MoSr₄O₆ (space group #15) by r2SCAN+U => net magnetic moment 0.00 μB per atom
MnSr₂O₃ (space group #71), +0.5% uniaxial strain parallel to [010] by r2SCAN+rVV10 => net magnetic moment 0.59 μB per atom
MnRbCsF₆ (space group #216) by r2SCAN+U => net magnetic moment 0.33 μB per atom
AlZnSbTe (space group #17) by r2SCAN+rVV10 => net magnetic moment 0.00 μB per atom
ZrSc₂ (space group #12) by r2SCAN+rVV10 (remark: the magnetic order is undecided) => net magnetic moment 0.20 μB per atom
Ruddlesden-Popper FeSr₂O₄ by r2SCAN+U => net magnetic moment 0.57 μB per atom
ZrAg₂F₈ (space group #164) by DFT-r2SCAN => net magnetic moment 0.00 μB per atom
Hf₂MnBa₃O₉ (space group #164) by r2SCAN+U => net magnetic moment 0.00 μB per atom
V₂WS₂Se₄ (space group #156), FM spin arrangement by HSE06+D3(BJ) => net magnetic moment 0.22 μB per atom
neptunium tetrachloride (space group #12) by r2SCAN+rVV10 => net magnetic moment 0.60 μB per atom
Mo₂NbO₆ (space group #7) by r2SCAN+U => net magnetic moment 0.00 μB per atom
PuMn₃Cs₂F₁₂ (space group #12) by r2SCAN+U => net magnetic moment 1.06 μB per atom
FeLu₃O₆ (space group #36), same cell size and shape as La₃FeO₆ by DFT-r2SCAN => net magnetic moment 0.50 μB per atom
Zr₆Hf₂KAs₄Te₈ (space group #164) by DFT-r2SCAN => net magnetic moment 0.00 μB per atom
Ni₅FeP (space group #123) by DFT-r2SCAN => net magnetic moment 0.00 μB per atom
Zr2Sn (space group P-62m) by DFT-r2SCAN => net magnetic moment 0.00 μB per atom
L21 FeCo₂Si by DFT-r2SCAN => net magnetic moment 1.50 μB per atom [measured: saturation moment per atom = 1.45 μB (polycrystal, 4.2 K, SQUID magnetometry)]
Zn₂MgLa₄ (space group #166) by DFT-r2SCAN => net magnetic moment 0.06 μB per atom
double perovskite TiMgGd₂O₆ by DFT-r2SCAN => net magnetic moment 0.00 μB per atom
ScTi3Mn8 (space group Cm) by DFT-r2SCAN => net magnetic moment 0.00 μB per atom
Na3UCl7 (space group P1) by r2SCAN+U => net magnetic moment 0.18 μB per atom
ReMo₈Sc₁₅O₄₈ (space group #42) by DFT-r2SCAN (remark: the magnetic order is undecided) => net magnetic moment 0.06 μB per atom
TiGeO₄ (space group #109) by DFT-r2SCAN => net magnetic moment 0.00 μB per atom
LaMnIn5 (space group P4/mmm) by DFT-r2SCAN => net magnetic moment 0.00 μB per atom
omega-iron (space group #191) by DFT (LDA) => net magnetic moment 2.36 μB per atom [measured: Fe (cubic): saturation moment per atom = 2.22 μB (low temperature)]
AlZn₅Re (space group #71) by DFT-r2SCAN => net magnetic moment 0.00 μB per atom
MnPd9Ag2 (space group P4/mmm) by DFT-r2SCAN => net magnetic moment 0.52 μB per atom
(100) MnV₂Ti surface (space group #71), 7.3 Å thick by DFT (LDA) => net magnetic moment 0.41 μB per atom
Ir₂AlBa₅O₁₁ (space group #62) by DFT-r2SCAN => net magnetic moment 0.00 μB per atom
SmSeF (space group #129), same cell size and shape as SmSF by DFT-PBEsol => net magnetic moment 1.69 μB per atom
Sn₈Ca (space group #194) by DFT-r2SCAN => net magnetic moment 0.00 μB per atom
TaSn₂YN₄ (space group #12) by r2SCAN+rVV10 => net magnetic moment 0.00 μB per atom